hexagonal Er(10-11)/orthorhombic TiSi(001) | r2SCAN+rVV10 | separation work 3.00 J/m2 | smallest cross-interface atomic separation 2.78 Å | junction contact potential -0.717 eV
Sr4NCl5 in C2/m | r2SCAN+rVV10 | number of 2p electrons per nitrogen atom in filled states 4.9 | occupied N 2p band center relative to the valence band maximum -0.31 eV | number of 3p electrons per chlorine atom in filled states 5.7 | occupied Cl 3p band center relative to the valence band maximum -3.89 eV
AlMo4S8 in R3m | r2SCAN meta-GGA | magnetization M 0.1 μ_B/atom
O1-NiO2 in P-3m1 | r2SCAN+U+rVV10 | modulus of elasticity in shear 54.5 GPa | Young's modulus E 135 GPa | lateral contraction ratio ν 0.24 | mass per unit volume 5.21 g cm⁻³ | bulk modulus 44.9 GPa | elastic anisotropy index Aᵁ 13
C14H20BClFeOSn in P-1 | r2SCAN+rVV10 | DOS effective mass m_d* of the conduction band 7.3 m0 | effective DOS N_c (T = 300 K) 5e+20 per cm³ | energy distance from the lowest conduction band to the next 0.00 eV | density-of-states mass m_d* for holes 30 m0 | VB effective density of states at 300 K 4.1e+21 per cm³ | splitting of the top two valence bands 0.00 eV
Ca3In2As4 in Pnnm, interstitial H, in the growth that favours it most | r2SCAN+rVV10 with HSE06 band edges | formation energy E_f of the defect with charge +1 for a Fermi level at the top of the valence band 1.16 eV | formation energy E_f of the defect with charge -1 for a Fermi level at the top of the valence band 2.32 eV
Ag2SiTe3 in Cmc21, electrons | r2SCAN + SOC (remark: The undoped crystal's own electrons and holes change the coefficient by 10 μV/K or more up to 10¹⁹ per cm³ at 900 K, and the second set's often at heavier doping and lower temperature too. Those values hang on the gap, and on giving electrons and holes the same relaxation time. r2SCAN usually makes a gap too narrow. HSE06 gives these bands a gap of 1.12 eV) | Seebeck coefficient (1e+18 cm⁻³ doping, 900 K) -190 μV/K | Seebeck coefficient (1e+19 cm⁻³ doping, 900 K) -464 μV/K | Seebeck coefficient (1e+20 cm⁻³ doping, 900 K) -294 μV/K | Seebeck coefficient (1e+21 cm⁻³ doping, 900 K) -122 μV/K
CoBe4Ga in F-43m | r2SCAN shifted to the HSE06 gap | optical absorption coefficient for vertical transitions at a wavelength of 589 nm 50 per μm | theoretical maximum power conversion efficiency of a 0.5 μm thick solar cell from direct absorption 0.1 %
Zn3Hg2Mg2Te7 in R3m | HSE06 hybrid DFT | atomic volume 32 A^3/atom
monoclinic ReO2 | r2SCAN meta-GGA | K/G 1.89 | longitudinal sound velocity 5.94 km s⁻¹ | shear sound velocity 3.31 km s⁻¹ | average sound speed v_avg 3.69 km s⁻¹ | Debye temperature T_D 496 K | amorphous limit of the lattice thermal conductivity 1.4 W/(m·K); vs expt.: ReO2 (Pbcn): Debye temperature = 560 K (by low-temperature heat capacity, on a single crystal)
GaInY4O in Cmcm | r2SCAN meta-GGA | Ga NQCC (absolute value) 13.3 MHz | max. NQR freq. (Ga) 6.83 MHz | electric field gradient V_zz at O 3.41 ×10²¹ V/m² | EFG asymmetry parameter η at the O site 0.01 | O NQCC (absolute value) 2.11 MHz | max. NQR freq. (O) 0.634 MHz
Mn2OF3 in Imma | r2SCAN+U | modulus of elasticity in shear 41.8 GPa | Young's modulus E 113 GPa | lateral contraction ratio ν 0.35 | mass per unit volume 4.24 g cm⁻³ | bulk modulus 125 GPa | elastic anisotropy index Aᵁ 1.5
ZnReHf2(311) surface in Fm-3m | DFT (PBEsol) | surface energy per unit area 2.4 J/m2
TlRb2TeS in P21/m | r2SCAN+rVV10 | density of states at the Fermi energy 0.12 per eV per atom
AlSb2Te2BrCl4 in C2/c | r2SCAN+rVV10 | density-of-states mass m_d* for holes 1.4 m0 | VB effective density of states at 300 K 4.1e+19 per cm³ | splitting of the top two valence bands 0.42 eV
ordered VW0.5Mo2.5 in I4/mmm | r2SCAN meta-GGA | ⟨ε_2^inter⟩ (800–2500 nm) 33
F-43m BeTe(110) on R-3m CsICl2(11-20) | r2SCAN+rVV10 | separation work 0.22 J/m2 | smallest cross-interface atomic separation 2.06 Å | interfacial dipole energy 0.80 eV
Ir3Ni2Sr in P6/mmm | r2SCAN meta-GGA | electronic density of states N(E_F) with SO coupling 1.01 per eV per atom
Pu2Pt2Sn in P4/mbm | r2SCAN meta-GGA | electronic DOS in a window of about ±0.2 eV centered on the Fermi energy 0.940 states/eV per atom | spin polarisation of the electronic states near the Fermi level 60.06 % | maximum spin magnetic moment on a single atom 4.763 μB
BaRhPF in P4/nmm | r2SCAN meta-GGA | number of 5p electrons per barium atom in filled states 5.9 | E_F-referenced center of mass of the occupied Ba 5p partial DOS -13.85 eV | number of 4d electrons per rhodium atom in filled states 8.3 | E_F-referenced center of mass of the occupied Rh 4d partial DOS -3.67 eV | number of 3p electrons per phosphorus atom in filled states 3.8 | E_F-referenced center of mass of the occupied P 3p partial DOS -4.36 eV
K3SeO4F in I4/mcm, F on the O site (FO) | r2SCAN with HSE06 band edges | emission FWHM at 300 K for hole capture in charge state -1 0.70 eV
CS2 in Cmce, at 4 GPa | r2SCAN+D3(BJ) (remark: without LO-TO splitting) | highest Γ-point phonon frequency 1579 cm^-1; vs expt.: CS2 (Cmce) at ambient pressure: highest zone-centre phonon = 1530 cm⁻¹ (ATR infrared)
half-Heusler PtMgSb | vdW-DF-cx | minimum optical phonon frequency ω_min at the Γ point (imaginary modes negative) 135.8 cm^-1
Ni2RhTe6 in P-31m, (2-1-12) surface, ending in 3 Te over Ni2Rh | r2SCAN+rVV10 | surface energy per unit area 0.6 J/m2